Simulation summary

SrPbHfTiO6 (Pmmm, orthorhombic) by BLYP (remark: doubtful: it includes the strain energy of another functional's geometry) → formation energy -3.0 eV per atom
CdHf(CN2)3 (P-6c2) by r2SCAN, of the electrons alone, at long wavelengths → refractive index 1.986, birefringence 0.811
CaScGe (I4/mmm, tetragonal) by r2SCAN → formation energy -0.7 eV per atom
Lu4O5S (P2/m) by r2SCAN → magnetic moment 0.0 μB per atom
HgAlS2 (P-1) by r2SCAN+rVV10 → static dielectric constant 11
LiCd2 (Immm) by r2SCAN → density 6.73 g/cm³, energy above competing phases 14 meV/atom, cohesive energy 1.45 eV/atom, states at Fermi level 0.27 per eV per atom
PaNi2B2 (I4/mmm, tetragonal) by r2SCAN (remark: the magnetic order is undecided) → magnetic moment 0.0 μB per atom
TiAg3 (I4/mmm, tetragonal) by PBE → formation energy 0.1 eV per atom
CaPbMn2O6 (Pmn21, orthorhombic) by r2SCAN+U → density 6.81 g/cm³, energy above competing phases 89 meV/atom, states at Fermi level 0.23 per eV per atom
LiBaSb (P63/mmc, hexagonal) by r2SCANh → calculated least direct gap 1.67 eV, density 4.58 g/cm³
Pd3Cu4 (R-3m) by r2SCAN → density 10.11 g/cm³, cohesive energy 3.92 eV/atom, states at Fermi level 0.40 per eV per atom
SnGe3 (R3m, rhombohedral) by TPSS → density of states within about 0.4 eV of the Fermi level 0.074 states/eV per atom
WGeTa (I4mm, tetragonal) by PBEsol → resistivity times mean free path, ρλ (mean over directions) 8.342 10⁻¹⁶ Ω m², resistivity times mean free path, ρλ (in the basal plane) 10.50 10⁻¹⁶ Ω m², resistivity times mean free path, ρλ (along c) 5.910 10⁻¹⁶ Ω m², Poisson's ratio (Hill average) 0.338, longitudinal speed of sound in a polycrystal 4.668 km/s, transverse speed of sound in a polycrystal 2.309 km/s
Ac2GeCl2 (P-3m1, trigonal) by the Wannier-Mott model (on r2SCAN's masses and permittivity) → radius of the exciton by the Wannier-Mott model 17.4 Å, binding energy of the exciton by the Wannier-Mott model 0.050 eV
YNb2Si2 (I4/mmm) by r2SCAN → density 5.83 g/cm³, cohesive energy 6.00 eV/atom, states at Fermi level 0.33 per eV per atom
HfZr2CN2 (P3m1, trigonal), 6 GPa by PBE → lattice constant a 3.242 Å, lattice constant c 7.921 Å, density 9.234 g/cm³, mean distance to the nearest neighbour 2.276 Å
Mo (Im-3m), +1.6% biaxial strain in the (001) plane, other dimensions held by LDA → density of states within about 0.2 eV of the Fermi level 0.642 states/eV per atom, mean Fermi velocity 7.715 10⁵ m/s, Drude plasma energy (mean over directions) 8.538 eV, Drude plasma energy (in the basal plane) 8.494 eV, Drude plasma energy (along c) 8.625 eV, resistivity times mean free path, ρλ (mean over directions) 6.063 10⁻¹⁶ Ω m²; vs experimental value: Mo (Im-3m): product of resistivity and mean free path = 6.2 10⁻¹⁶ Ω m² (film, 295 K, by Fuchs' model, Fuchs-Sondheimer fit of resistivity against thickness); unstrained Mo (Im-3m): plasma energy = 7.2 eV (295 K, Drude fit), plasma energy = 7.5 eV
Tl2PdSe2 (Immm, orthorhombic) by r2SCAN+rVV10 → volume 26 Å³ per atom
PbHgSiSe4 (I-4, tetragonal) by PBE → density 6.42 g/cm³, energy above competing phases 47 meV/atom, cohesive energy 2.97 eV/atom
Pt3Ga5Si (P3m1) by r2SCAN → volume 17 Å³ per atom
Cd(OH)2·H2O (Cm, monoclinic) by r2SCAN+D4 → volume 9 Å³ per atom
Cd2SSe (P-4m2, tetragonal), +2% [001] uniaxial strain by rev-vdW-DF2 → electron effective mass 0.07 electron masses
Sr3CuZnSb3 (R3, rhombohedral) by PBE → density 5.13 g/cm³, energy above competing phases 51 meV/atom, cohesive energy 2.94 eV/atom, states at Fermi level 0.15 per eV per atom
double perovskite Ca2CrTaO6 by r2SCAN+U → largest altermagnetic splitting 0.05 eV, mean altermagnetic splitting 0.012 eV, lead of the best altermagnetic order over the best other 0.7 meV per magnetic atom